Computed values

| Crystal | Space group | Case | Theory | Remark | Result | experimental value |
|---|---|---|---|---|---|---|
| Sm₃Co₄Sn₁₃ | Pm3̄n, #223 | 119Sn Mössbauer parameters | r2SCAN | - | ⟨δ⟩ relative to CaSnO₃ or SnO₂ 2.15 mm/s | - |
| Bi2O3 | Pnnm | no spin | r2SCAN | - | calculated bandgap energy 3.07 eV | Bi2O3 (phase not stated): band gap 2.8 eV (300 K, direct) |
| AgSb₄ | P2₁/c, #14 | - | HSE06 | - | calculated bandgap energy 0.00 eV | - |
| tetragonal TaO₂(101)/chalcopyrite AgInTe₂(110) stack | - | - | r2SCAN+rVV10 | - | shortest interfacial contact distance 2.79 Å; interfacial dipole shift -0.763 eV | - |
| arsenopyrite-type RuAsS | - | - | r2SCAN | - | vib. free energy (50 K) 48 meV per atom; vib. free energy (100 K) 47 meV per atom; vib. free energy (200 K) 37 meV per atom; vib. free energy (298 K) 17 meV per atom; vib. free energy (600 K) -82 meV per atom; vib. free energy (1000 K) -272 meV per atom | - |
| Y₂Ga₅ | C2/m, #12 | - | r2SCAN | - | ρλ along the worst axis 33.4 ×10⁻¹⁶ Ω m² | - |
| K₅ThF₉ | Cmc2₁, #36 | - | r2SCAN | - | atomic volume 17.6 A^3/atom | volume 18.11 Å³/atom (diffraction) |
| tetragonal Zr₃Te(110)/cubic AlAs(110) stack | - | - | r2SCAN+rVV10 | this method failed a lab check: work of separation | ideal work of separation 3.06 J/m2 | - |
| C | Fd3̄m, #227 | iron interstitial (Feᵢ) | DD-RSH-CAM | - | charge-state transition level (2+/+) referenced to the VBM 0.31 eV; charge-state transition level (2+/+) under the CBM 5.27 eV; charge-state transition level (+/0) referenced to the VBM 1.56 eV; charge-state transition level (+/0) under the CBM 4.02 eV; charge-state transition level (0/-) referenced to the VBM 4.16 eV; charge-state transition level (0/-) under the CBM 1.42 eV | - |
| Pd₆Te₅S | R32, #155 | - | r2SCAN | - | mean density of states in a window of roughly ±0.4 eV centred on EF 0.521 states/eV per atom | - |
| Ga₃AlO₆ | P1̄, #2 | substitutional cerium on the gallium site (Ce_Ga), site 2i at 0.08 0.32 0.19 | r2SCAN with HSE06 band edges | - | E_ZPL (hole capture, initial charge 0) 3.55 eV; mean phonon energy ħω for hole capture at q = 0 75 meV; luminescence band maximum for radiative capture of a hole by the defect with charge 0 2.71 eV | - |
| amorphous Si65Al21B14 oxide | - | - | r2SCAN+rVV10 | a learned potential made the glass; the cells have voids | constant-volume specific heat (harmonic approximation, 500 K) 1.00 J g⁻¹ K⁻¹; constant-volume specific heat (harmonic approximation, 600 K) 1.07 J g⁻¹ K⁻¹ | - |
| NaCaPuBr6 | P-31c | - | r2SCAN+rVV10 | - | Pu magnetic moment 4.80 μ_B | - |
| Ba3LaAl8 | R3m | - | r2SCAN | - | shear elastic modulus 37.1 GPa; Young's modulus 89.3 GPa; Poisson's coefficient ν 0.20; ρ 4.30 g cm⁻³; hydrostatic bulk modulus 50.0 GPa; A^U 0.00 | - |
| LaCuPBr | R3̄m, #166 | - | r2SCAN + SOC | - | energy separation of the spin-split valence bands 0.00 meV; linear-in-k valence-band spin-splitting parameter 0.00 eV Å; energy separation of the spin-split conduction bands 0.00 meV; spin-splitting coefficient αCB 0.00 eV Å | - |
| cubic Rb₂O(111)/rock-salt NaH(100), coincidence cell 2 | - | - | r2SCAN+rVV10 with HSE06 band edges | - | valence-band offset (Rb₂O minus NaH) 2.47 eV; conduction-band offset (Rb₂O minus NaH) 0.321 eV | - |